## N2TaTi in P-6m2, no. 187
DFT-PBEsol results
volume: 9.9 Å³/atom

## Mg3BPb in Pm-3m
DFT (r2SCAN) results
volume: 20.0 Å³/atom

## ordered Mg0.5Zn0.5O in P-4m2, no. 115, under biaxial strain of -0.8% in the (100) plane
DFT (r2SCAN) results
volume: 11.7 Å³/atom

## WC-type tantalum mononitride
DFT-PBE results
volume: 10.9 Å³/atom
experiment: volume = 10.78 Å³/atom (diffraction)

## GeAsTe3 in R-3
r2SCAN+rVV10 results
volume: 30.1 Å³/atom

## Cu (copper), at 4.5 GPa
DFT-PBE results
volume: 11.7 Å³/atom
experiment: Cu (Fm-3m) at ambient pressure: volume = 11.60 Å³/atom (diffraction)

## N2ScTh in R-3m, no. 166
DFT (r2SCAN) results
volume: 14.4 Å³/atom

## Cu3RuTi6 in P4/mmm, no. 123
r2SCAN+rVV10 results
volume: 14.8 Å³/atom

## ClF6HSi in P1, no. 1
r2SCAN+D4 results
volume: 16.5 Å³/atom

## H3MoTi in P4/nmm, no. 129
DFT (r2SCAN) results
volume: 8.0 Å³/atom

## InPo2Tl in I4/mcm, no. 140
r2SCAN+rVV10 results
volume: 34.5 Å³/atom

## C2HfSi in P3m1, no. 156, +2% uniaxial deformation along [1-100]
PET-OMat-S (machine-learned potential) results
volume: 13.4 Å³/atom

## Ag2I4LiNa in I-4m2, no. 119
DFT (r2SCAN) results
volume: 29.7 Å³/atom

## BeCs2Mn2Te4 in P42/mcm, no. 132
r2SCAN+rVV10 results
volume: 33.8 Å³/atom

## low quartz (silicon dioxide)
PET-OMat-S (machine-learned potential) results
volume: 13.3 Å³/atom
experiment: volume = 12.56 Å³/atom (diffraction)

## GeNBr in Pca21
r2SCAN+rVV10 results
volume: 21.0 Å³/atom

## CsMnO4P in R-3, no. 148
r2SCAN+U results
volume: 16.4 Å³/atom

## epsilon-iron monosilicide, at 16 GPa
PET-OMAD-S (machine-learned potential) results
volume: 10.0 Å³/atom

## Sn4PbS3Te2 in R3m
DFT-PBE results
volume: 28.5 Å³/atom

## hexagonal close-packed rhenium, under biaxial strain of -3% in the (10-10) plane
EAM (force field) results
volume: 14.2 Å³/atom
experiment: unstrained Re (P63/mmc): volume = 14.71 Å³/atom (diffraction)

## CuF2H2MnO2 in Cc, no. 9
DFT (r2SCAN) results
volume: 9.3 Å³/atom

## CoNi3O4 in Pm-3m, no. 221
r2SCAN+U+rVV10 results
volume: 9.2 Å³/atom

## Cl4NbO4Re in Cm, no. 8
DFT (r2SCAN) results
volume: 21.7 Å³/atom

## Ba6GeN3 in P63/m, no. 176
DFT (r2SCAN) results
volume: 33.6 Å³/atom